Simulation summary

CsInBr3 (Imm2), -4.5% biaxial strain in the (001) plane
functional: r2SCAN meta-GGA
atomic volume: 42.0 Å^3/atom

monoclinic CrPb2F7 (P21/c)
functional: r2SCAN+U
atomic volume: 14.6 Å^3/atom
expt.: volume = 14.65 Å³/atom (293 K, diffraction)

AlB2-type ZrB2
functional: r2SCAN+D3(BJ)-ATM
atomic volume: 10.2 Å^3/atom
expt.: volume = 10.18 Å³/atom (diffraction)

orthorhombic ordered WSi0.5Ge1.5 (Amm2)
functional: r2SCAN-L
atomic volume: 14.8 Å^3/atom

alpha-Li2O, +4.5% uniaxial deformation along [111]
functional: PET-OMat-S (machine-learned potential)
atomic volume: 8.5 Å^3/atom
expt.: unstrained Li2O (Fm-3m): volume = 8.18 Å³/atom (diffraction)

cubic In2MgSr (Fm-3m)
functional: r2SCANh
atomic volume: 27.5 Å^3/atom

orthorhombic Cd2PbSe2Te (Immm)
functional: DFT (PBEsol)
atomic volume: 25.9 Å^3/atom

tetragonal SnPb4Te5 (I4/mmm)
functional: r2SCAN+rVV10
atomic volume: 33.7 Å^3/atom

tetragonal PtMg2SrGe (I4mm)
functional: r2SCAN meta-GGA
atomic volume: 22.5 Å^3/atom

Cs2Cu2Sb2Se5 (P-1)
functional: r2SCAN+rVV10
atomic volume: 30.2 Å^3/atom
expt.: volume = 30.42 Å³/atom (diffraction)

monoclinic Au2Rb8O3 (C2/m)
functional: r2SCAN+rVV10
atomic volume: 35.0 Å^3/atom

tetragonal ReCs3O4 (I-42m)
functional: MACE-MPA-0+D3(BJ) (machine-learned potential)
remark: doubtful: it relaxed to a cell whose proportions differ from the given one's by over 8%
atomic volume: 23.6 Å^3/atom